formula, symmetry, case, expt., theory, remark, result
Ca3PdAg8, "R3m, rhombohedral", -, -, r²SCAN, -, interband ε2 (0.5 eV) 93; interband ε2 (0.75 eV) 53; interband ε2 (1 eV) 35; interband ε2 (1.25 eV) 17; interband ε2 (1.5 eV) 10; interband ε2 (2 eV) 6.7
"β-(AlxGa1−x)2O3 (x = 0.375)–β-Al1.5In0.25Ga0.25O3 heterointerface, strained to β-Ga2O3 (−201)", -, -, -, a dielectric-dependent hybrid + spin-orbit coupling, this method failed a lab check: barrier for holes, hole barrier from the first layer into the second 0.078 eV
Ba2CuAsP, "Pmmn, orthorhombic", -, -, r2SCAN+rVV10, -, mean Bader charge (Ba) 1.31 e; mean Bader charge (Cu) 0.00 e; mean Bader charge (As) -1.30 e; mean Bader charge (P) -1.33 e
Gd2Si2O7, "P-1, triclinic", -, -, HSE, -, calculated band gap 6.41 eV
Ga3PAs2, "Cmc21, orthorhombic", "(010) surface plane, 10.2-Å-thick slab", -, PBEsol+D3(BJ), -, surface ionization energy 4.93 eV
C20H16N4O16Yb2, P-1, -, -, r2SCAN+rVV10, -, layer electron affinity 4.68 eV; layer thickness between outermost nuclei 17.60 Å; layer spacing in the crystal 11.59 Å; shortest contact between layers 1.68 Å
C15 ScAl2, Fd-3m, -, superconducting temperature 1.02 K (C15 (Cu2Mg type)), r²SCAN, -, electron phonon coupling lambda 0.25; three lowest branches share of lambda 18 %; superconducting temperature 0.00 K; superconducting temperature anisotropic 0.00 K; Sommerfeld coefficient with phonon enhancement 4.9 mJ/(K² mol of formula units); states of both spins at Fermi level 0.56 per eV per atom
Ta2Nb3V, "R-3m, rhombohedral", -, -, PET-OMat-S (machine-learned potential), -, lowest optical phonon at the zone centre (negative if imaginary) 119.2 cm⁻¹
AgZnInTe3, "Cm, monoclinic", -, -, r2SCAN+rVV10 and r2SCAN, -, largest shear thickness coupling k2 0.2 %; largest clamped film e31f 0.07 C/m²; largest harvesting figure 0 GPa
Ta–AlSb(110) interface, -, -, -, r2SCAN with HSE06 band edges, this method failed a lab check: a barrier's change between two contacts on one III–V crystal; this method failed a lab check: a barrier's change between two nitrides or other such compounds on Si or Ge, electron barrier 0.87 eV; hole barrier 0.70 eV
C7H3N3O4, "Pbcn, orthorhombic", -, -, r2SCAN+rVV10, -, electron density of states mass 6.5 m_e; effective density of conduction states at 300 K 4.1e+20 per cm³; distance to the next conduction band 0.00 eV; hole mass 1.1 m_e; hole density of states mass 2.9 m_e; effective density of valence states at 300 K 1.2e+20 per cm³
ScMo5, Cmmm, -, -, r2SCAN+SOC, -, density of states within about 0.4 eV of the Fermi level 0.603 states/eV per atom
SrAuO2, "C2/m, monoclinic", -, -, WC, -, mean electron effective mass 0.45 electron masses
GeAs2, "Pbam, orthorhombic", -, -, HSE06 + spin-orbit coupling, -, undoped conductivity over relaxation time (600 K) 3.9e-05 ×10¹⁸ per Ω m s; undoped conductivity over relaxation time (900 K) 0.0044 ×10¹⁸ per Ω m s
ZrCuSi, Pnma, -, -, r²SCAN, -, formation energy -0.71 eV per atom
wurtzite ZnSe, -, "Ge atom occupying a Se lattice site, sublattice concentration 1/18", -, r²SCAN, -, calculated gap between filled and empty levels 0.251 eV
Ni7SbP2, I4/mmm, -, -, r²SCAN, -, formation energy -0.39 eV per atom
MgMoFe4, "F-43m, cubic", -, -, r²SCAN, -, volume 13.3 Å³ per atom
P2H4I3, "C2/c, monoclinic", -, -, r2SCAN+rVV10, -, formation energy -0.03 eV per atom
Na4LiReO6, "C2/m, monoclinic", -, -, r²SCAN, -, nearest neighbours (Re–O) 1.86 Å; nearest neighbours (Li–O) 2.09 Å; nearest neighbours (Na–O) 2.26 Å
HfGeO4, I41/a, +1.2% biaxial strain in the (001) plane, -, HSE06+BSE, -, binding energy of the lowest direct exciton 0.423 eV; energy of the lowest bright exciton 5.677 eV; refractive index at 589 nm with excitons 2.118
C15 HfCo2, -, -, "formation enthalpy -118 kJ/mol, or -0.408 eV per atom (by direct synthesis calorimetry)", r²SCAN, -, formation energy -0.28 eV per atom
Y6NiIr5, "Cmmm, orthorhombic", -, -, r²SCAN, -, site moments (Ni) 0.09 μB
CrPt6Au, P4/mmm, -, -, r²SCAN, -, nearest neighbours (Cr–Pt) 2.73 Å; nearest neighbours (Pt–Pt) 2.73 Å; nearest neighbours (Pt–Au) 2.78 Å
ScPtAu2, "I-4m2, tetragonal", -, -, r²SCAN, -, states at the Fermi level 0.29 per eV per atom
LiCd2InTe4, "I-4, tetragonal", (103) surface plane, -, r²SCAN, -, surface energy 0.37 J/m²
ordered Ba0.25Sr0.75S, "Cmmm, orthorhombic", -, -, r2SCAN+rVV10, -, electron density of states mass 0.81 m_e; effective density of conduction states at 300 K 1.8e+19 per cm³; distance to the next conduction band 0.03 eV; hole mass 0.93 m_e; hole density of states mass 1.8 m_e; effective density of valence states at 300 K 6.1e+19 per cm³
C10H10Cl10Cu3N2, "P-1, triclinic", -, -, HSE, -, calculated least direct gap 2.89 eV
TiN(110) contact to ML ZrNCl, -, -, -, r2SCAN+rVV10, the sheet didn't stay whole, unrelaxed work of separation 1.299 J/m²; spacing 2.375 Å; work function of the contact 3.115 eV; change of vacuum level on adding the sheet 1.431 eV
scheelite-type CaMoO4, I41/a, interstitial H, -, HSE, -, transition level above valence band (+1/0) 3.71 eV; transition level below conduction band (+1/0) 1.35 eV; transition level above valence band (0/-1) 4.98 eV; transition level below conduction band (0/-1) 0.08 eV
Al8SiO14, "Pmc21, orthorhombic", -, -, r2SCAN+rVV10, -, formation energy -3.21 eV per atom
FeCo5Ga6, "Immm, orthorhombic", -, -, r²SCAN, -, "electrons per atom (filled shells, Fe 3d) 7.0; band centre from the Fermi level (filled shells, Fe 3d) -1.83 eV; electrons per atom (filled shells, Co 3d) 8.0; band centre from the Fermi level (filled shells, Co 3d) -1.86 eV; electrons per atom (filled shells, Ga 4s) 1.0; band centre from the Fermi level (filled shells, Ga 4s) -7.78 eV"